Computed values

r2SCAN meta-GGA run on tetragonal Ba2SrSc2O6 (barium strontium scandium oxide) (I4/mmm) finished: slope of ω(P) for the highest-energy phonon = 3.6 cm-1/GPa, Grüneisen parameter of the highest-frequency mode = 0.61, minimum mode Grüneisen parameter for frequencies at or above 50 cm-1 = 0.32, elastic bulk modulus = 105 GPa
r2SCAN meta-GGA run on orthorhombic La-Ir-In compound LaIrIn2 (Cmcm) finished: slope of ω(P) for the highest-energy phonon = 3.2 cm-1/GPa, Grüneisen parameter of the highest-frequency mode = 1.90, minimum mode Grüneisen parameter for frequencies at or above 50 cm-1 = 1.3, elastic bulk modulus = 89 GPa
r2SCAN meta-GGA run on PbTi2O5 (Pmmn) finished: slope of ω(P) for the highest-energy phonon = -0.2 cm-1/GPa, Grüneisen parameter of the highest-frequency mode = -0.01, minimum mode Grüneisen parameter for frequencies at or above 50 cm-1 = -0.5, elastic bulk modulus = 29 GPa
r2SCAN meta-GGA run on CoAs (Pnma) finished: slope of ω(P) for the highest-energy phonon = 3.2 cm-1/GPa, Grüneisen parameter of the highest-frequency mode = 1.71, minimum mode Grüneisen parameter for frequencies at or above 50 cm-1 = 0.8, elastic bulk modulus = 159 GPa [lab value: bulk modulus = 123 GPa (MnP-type orthorhombic, high-pressure diffraction)]
r2SCAN meta-GGA run on rock-salt ZrN finished: slope of ω(P) for the highest-energy phonon = 3.7 cm-1/GPa, Grüneisen parameter of the highest-frequency mode = 1.98, minimum mode Grüneisen parameter for frequencies at or above 50 cm-1 = 1.98, elastic bulk modulus = 263 GPa [lab value: bulk modulus = 249 GPa (cubic rocksalt)]
r2SCAN meta-GGA run on CdSiP2 chalcopyrite finished: slope of ω(P) for the highest-energy phonon = 8.7 cm-1/GPa, Grüneisen parameter of the highest-frequency mode = 1.51, minimum mode Grüneisen parameter for frequencies at or above 50 cm-1 = -1.1, elastic bulk modulus = 83 GPa [lab value: bulk modulus = 97 GPa (chalcopyrite)]
r2SCAN+rVV10 run on tetragonal Ga4Sb3As (I-42m) finished: slope of ω(P) for the highest-energy phonon = 6.0 cm-1/GPa, Grüneisen parameter of the highest-frequency mode = 1.46, minimum mode Grüneisen parameter for frequencies at or above 50 cm-1 = -1.6, elastic bulk modulus = 60 GPa